Computed values

1. SrCa2As2 (P-3m1): DFT-HSE06 computed least direct gap 2.43 eV, computed band gap with spin-orbit coupling 2.14 eV
2. Cl8MgPbSn2 (P2/m): DFT-HSE06 computed least direct gap 3.78 eV, computed band gap with spin-orbit coupling 3.21 eV, computed least direct gap with spin-orbit coupling 3.21 eV
3. Ga4AlAs5 (I-4m2): DFT-HSE06 computed least direct gap 1.60 eV [lab value: Al0.2Ga0.8As (alloy, F-43m): band gap = 1.7 eV (film, host layers of quantum well solar cell)]
4. BaO17Sc4Si5 (P21/m): DFT-r2SCAN computed least direct gap 5.04 eV
5. Ba2Ag2PbBi2Te4 (R-3m): r2SCANh computed least direct gap 0.17 eV, density 6.70 g/cm³, energy above competing phases 80 meV/atom
6. BaAuF6 (C2/m): DFT-r2SCAN computed least direct gap 1.33 eV, computed band gap with spin-orbit coupling 1.21 eV
7. N2SeZr2 (P63/mmc): DFT-HSE06 computed least direct gap 2.49 eV, computed band gap with spin-orbit coupling 1.13 eV
8. alpha-molybdenum(II) chloride: DFT-HSE06 computed least direct gap 3.61 eV, computed band gap with spin-orbit coupling 3.57 eV
9. In6TeO12 (R-3): DFT-HSE06 computed least direct gap 2.89 eV, computed band gap with spin-orbit coupling 2.89 eV
10. half-Heusler AsHfRh: DFT-HSE06 computed least direct gap 0.99 eV, computed band gap with spin-orbit coupling 0.98 eV, computed least direct gap with spin-orbit coupling 0.98 eV
11. MoO2(HPO4)·H2O (P21/m): DFT-HSE06 computed least direct gap 4.85 eV, computed band gap with spin-orbit coupling 4.65 eV
12. CuSO4·5H2O (P-1): DFT-HSE06 computed least direct gap 4.38 eV
13. BrNdO3Te (P4/nmm): DFT-HSE06 (remark: 4f levels left out) computed least direct gap 1.36 eV, computed band gap with spin-orbit coupling 1.04 eV, computed least direct gap with spin-orbit coupling 1.18 eV
14. molybdenum(VI) oxide (P63): DFT-HSE06 computed least direct gap 3.88 eV, computed band gap with spin-orbit coupling 3.56 eV [lab value: MoO3 (orthorhombic alpha-MoO3, Pnma): smallest direct gap = 3.2 eV (nanostructure, diffuse reflectance spectroscopy), band gap = 3.2 eV]
15. magnesium aluminate (I-4): DFT-r2SCAN computed least direct gap 5.13 eV
16. In4S4Si (Cc): DFT-HSE06 computed least direct gap 1.30 eV, computed band gap with spin-orbit coupling 1.18 eV